Computed values

Formula; Symmetry; Theory; Average volume per atom [Å^3/atom]; experiment
C₂H₂N₄O₃; P2₁/c, No. 14; r2SCAN+rVV10; 9.8; volume 10.26 Å³/atom (150 K, diffraction)